DFT results

crystal  space group  system  method  remark  result  observed
hexagonal diamond Si  P63/mmc  -  GW (G0W0@PBE)  -  calculated band gap 0.9 eV  band gap 1.2 eV (4-layer polytype, optical transmission)
Fe5CoB2  I4/mcm, No. 140  -  r²SCAN  -  largest atomic moment 2.62 μB; magnetisation 2.07 T; size of the spin polarisation at Fermi level 26 %; lead of parallel spins over the best other order 169 meV per magnetic atom  -
fcc iridium  Fm-3m, No. 225  +6.75% shear deformation between [001] and [110]  GGA-PBEsol  -  electron-phonon coupling constant λ 0.469; electrons' mean free path at 300 K 7.751 nm  unstrained Ir (fcc, Fm-3m): electron–phonon coupling constant 0.35
LiLu2CuSe4  P21/m  -  r2SCAN+D4  -  density-of-states mass of the electrons 1.74 mₑ; electrons' least distance to the next band, among the states near their edge 0.07 eV; electron mass in the lightest direction 0.26 mₑ; electron mass in the heaviest direction 5.07 mₑ; electrons' distance to the next band at their edge 0.31 eV; density-of-states mass of the holes 1.09 mₑ  -
zinc-doped GaSb containing 40 mol% AlSb, with a dopant concentration of 10^20.52 cm⁻³, after growth in 10^−3 bar of hydrogen at 700 °C and anion share 0.6 followed by annealing at 350 °C  -  -  Ours   (r2SCAN)  in holes, at the solubility limit  log10 of the doping limit per cm³ 20.67  -
K2Cr3As3  Amm2, No. 38  spin-paired calculation  r²SCAN  -  density 4.29 g/cm³; cohesive energy 2.89 eV/atom; states at Fermi level 0.44 per eV per atom  -
Tl3Cu3Nb2S8  C2, No. 5  -  r2SCAN+rVV10  -  density 5.45 g/cm³; energy above competing phases -7 meV/atom; cohesive energy 4.35 eV/atom  -
Ta2GeSi3  P4mm, No. 99  -  GGA-PBEsol  -  volume 15 Å³ per atom  -